MoW2Ni3P3 (Amm2); PBEsol+DMFT; electronic heat capacity coefficient γ 20.574 mJ/(mol K²)
MgNb5Ru6 (Immm); DFT (r2SCAN); energy above hull 38 meV/atom; cohesive energy 6.28 eV/atom; states at Fermi level 0.67 per eV per atom; unenhanced Sommerfeld coefficient 19.1 mJ/(mol K²); density 9.76 g/cm³
Sr2Au4Ga3Si (P-4m2, No. 115); DFT (r2SCAN); energy above hull 19 meV/atom; cohesive energy 3.64 eV/atom; states at Fermi level 0.38 per eV per atom; unenhanced Sommerfeld coefficient 9.0 mJ/(mol K²); density 9.47 g/cm³; formation energy with spin-orbit coupling -0.615 eV/atom
Sr2NiP2 (C2/m, No. 12); DFT (r2SCAN); energy above hull 68 meV/atom; cohesive energy 4.04 eV/atom; states at Fermi level 0.41 per eV per atom; unenhanced Sommerfeld coefficient 4.85 mJ/(mol K²); density 4.40 g/cm³
Mo3W (Pm-3n, No. 223), keeping the Ta3W lattice; PBEsol+DMFT; electronic heat capacity coefficient γ 4.052 mJ/(mol K²)
GeCoSi (Pnma); PBEsol+DMFT; electronic heat capacity coefficient γ 4.155 mJ/(mol K²)
CaLa5Mg6 (Cmmm, No. 65); DFT (r2SCAN); energy above hull 10 meV/atom; cohesive energy 2.78 eV/atom; states at Fermi level 1.00 per eV per atom; unenhanced Sommerfeld coefficient 28.2 mJ/(mol K²); density 3.86 g/cm³
Mg3In4Sn4 (C2/m, No. 12); DFT (r2SCAN); energy above hull 79 meV/atom; cohesive energy 2.55 eV/atom; states at Fermi level 0.38 per eV per atom; unenhanced Sommerfeld coefficient 9.8 mJ/(mol K²); density 5.98 g/cm³; formation energy with spin-orbit coupling -0.028 eV/atom
CuNiSe4 (C2/m, No. 12); DFT (r2SCAN); energy above hull 66 meV/atom; cohesive energy 3.27 eV/atom; states at Fermi level 0.38 per eV per atom; unenhanced Sommerfeld coefficient 5.34 mJ/(mol K²); density 6.55 g/cm³
cubic NiP2; DFT (r2SCAN); isochoric heat capacity (50 K) 3.9 J/(mol K); isochoric heat capacity (100 K) 21.6 J/(mol K); isochoric heat capacity (200 K) 50.1 J/(mol K); isochoric heat capacity (298 K) 61.8 J/(mol K); isochoric heat capacity (600 K) 71.1 J/(mol K); isochoric heat capacity (1000 K) 73.5 J/(mol K) [experiment: heat capacity 66.96 J/(mol K) (cubic pyrite type, ceramic, 303.64 K, calorimetry with 4He cooling)]
Ti5ON4 (I4/m, No. 87); a learned potential, harmonic, at constant volume, without any electrons' part, on a structure that the potential relaxed and DFT didn't; harmonic heat capacity at 298 K by a learned potential 184 J/(mol K)
NiTeSe4 (C2/m); r2SCAN+rVV10; energy above hull 109 meV/atom; cohesive energy 3.11 eV/atom; states at Fermi level 0.45 per eV per atom; unenhanced Sommerfeld coefficient 6.36 mJ/(mol K²); density 6.12 g/cm³; formation energy with spin-orbit coupling -0.067 eV/atom
CaCd3F8 (Pm-3m, No. 221); DFT (PBEsol); mean linear thermal expansion coefficient at 300 K 17.73 10⁻⁶/K; mean Grüneisen parameter at 300 K 1.964; heat capacity at constant pressure at 300 K 276.0 J/(mol K); entropy at 298.15 K 318.6 J/(mol K)
Ti5GaTe2 (I4/mcm, No. 140); DFT (r2SCAN); energy above hull 20 meV/atom; cohesive energy 4.45 eV/atom; states at Fermi level 0.85 per eV per atom; unenhanced Sommerfeld coefficient 16.00 mJ/(mol K²); density 6.69 g/cm³; formation energy with spin-orbit coupling -0.590 eV/atom
C4H14F5N2Sc (Ibam, No. 72); r2SCAN+rVV10; vibrational entropy (50 K) 34 J/(mol K); vibrational entropy (100 K) 96 J/(mol K); vibrational entropy (200 K) 213 J/(mol K); vibrational entropy (298 K) 307 J/(mol K); vibrational entropy (600 K) 533 J/(mol K); vibrational entropy (1000 K) 759 J/(mol K)
Ti3In3Al2 (P-62m, No. 189); DFT (r2SCAN); energy above hull 79 meV/atom; cohesive energy 3.82 eV/atom; states at Fermi level 0.63 per eV per atom; unenhanced Sommerfeld coefficient 11.84 mJ/(mol K²); density 6.06 g/cm³
CaPdTeO6 (P-31c, No. 163); DFT (r2SCAN); isochoric heat capacity (50 K) 19.8 J/(mol K); isochoric heat capacity (100 K) 59.4 J/(mol K); isochoric heat capacity (200 K) 124.2 J/(mol K); isochoric heat capacity (298 K) 162.9 J/(mol K); isochoric heat capacity (600 K) 205.2 J/(mol K); isochoric heat capacity (1000 K) 216.9 J/(mol K)
amorphous Al70Hf22Si8 oxynitride with 34% N; r2SCAN+rVV10 (remark: a learned potential made the glass); vibrational entropy at 300 K 1.74 k_B per atom; zero-point energy 87.8 meV/atom
Ni2PTe2 (P63/mmc), sheet, 2 layers; PBEsol+DMFT; electronic heat capacity coefficient γ 7.005 mJ/(mol K²)
YCd2AsSe2 (P-3m1, No. 164); r2SCAN+rVV10, harmonic; ratio of the lowest phonon gap's upper edge to its lower (1 if there is no gap) by r2SCAN 1; zero-point energy by r2SCAN 22.5 meV per atom; vibrational entropy at 298 K by r2SCAN 253.2 J/(mol K)
Hf2MoCo (Fm-3m); DFT (r2SCAN); energy above hull 133 meV/atom; cohesive energy 5.91 eV/atom; states at Fermi level 0.69 per eV per atom; unenhanced Sommerfeld coefficient 6.48 mJ/(mol K²); density 12.61 g/cm³; formation energy with spin-orbit coupling -0.148 eV/atom
amorphous Si80Zn12P8 oxide; r2SCAN+rVV10 (remark: a learned potential made the glass; the cells have voids); vibrational entropy at 300 K 1.84 k_B per atom; zero-point energy 101 meV/atom
Hf2Cu2Zn15 (R-3m, No. 166); DFT (r2SCAN); energy above hull 33 meV/atom; cohesive energy 2.37 eV/atom; states at Fermi level 0.25 per eV per atom; unenhanced Sommerfeld coefficient 11.0 mJ/(mol K²); density 8.96 g/cm³; formation energy with spin-orbit coupling -0.129 eV/atom
Ru4CoNi3 (Imm2, No. 44); PBEsol+DMFT; electronic heat capacity coefficient γ 40.032 mJ/(mol K²)
K2Mg(H2P2O7)2·2H2O (P-1, No. 2); DFT (r2SCAN); vibrational entropy (50 K) 50 J/(mol K); vibrational entropy (100 K) 146 J/(mol K); vibrational entropy (200 K) 322 J/(mol K); vibrational entropy (298 K) 471 J/(mol K); vibrational entropy (600 K) 825 J/(mol K); vibrational entropy (1000 K) 1147 J/(mol K)
NbSn3S8 (P-3m1, No. 164); PBEsol+DMFT; electronic heat capacity coefficient γ 18.16 mJ/(mol K²)
PtAg6 (R-3m, No. 166); DFT (r2SCAN); energy above hull 49 meV/atom; cohesive energy 3.25 eV/atom; states at Fermi level 0.25 per eV per atom; unenhanced Sommerfeld coefficient 4.06 mJ/(mol K²); density 11.74 g/cm³; formation energy with spin-orbit coupling 0.031 eV/atom
LaLuNi2Si4 (Amm2, No. 38); DFT (r2SCAN); energy above hull 18 meV/atom; cohesive energy 5.33 eV/atom; states at Fermi level 0.34 per eV per atom; unenhanced Sommerfeld coefficient 6.48 mJ/(mol K²); density 6.75 g/cm³
V2WMo (Fm-3m, No. 225), keeping the Ta2WMo lattice; PBEsol+DMFT; electronic heat capacity coefficient γ 12.532 mJ/(mol K²)
CoNi4Cu2 (C2/m); PBEsol+DMFT; electronic heat capacity coefficient γ 132.51 mJ/(mol K²)
CaMg6In6 (Immm, No. 71); DFT (r2SCAN); energy above hull 34 meV/atom; cohesive energy 2.26 eV/atom; states at Fermi level 0.31 per eV per atom; unenhanced Sommerfeld coefficient 9.4 mJ/(mol K²); density 4.64 g/cm³
Ba11Bi9O30 (P-1, No. 2); DFT (r2SCAN); energy above hull 3 meV/atom; cohesive energy 4.60 eV/atom; states at Fermi level 0.14 per eV per atom; unenhanced Sommerfeld coefficient 16.0 mJ/(mol K²); density 7.67 g/cm³; formation energy with spin-orbit coupling -1.953 eV/atom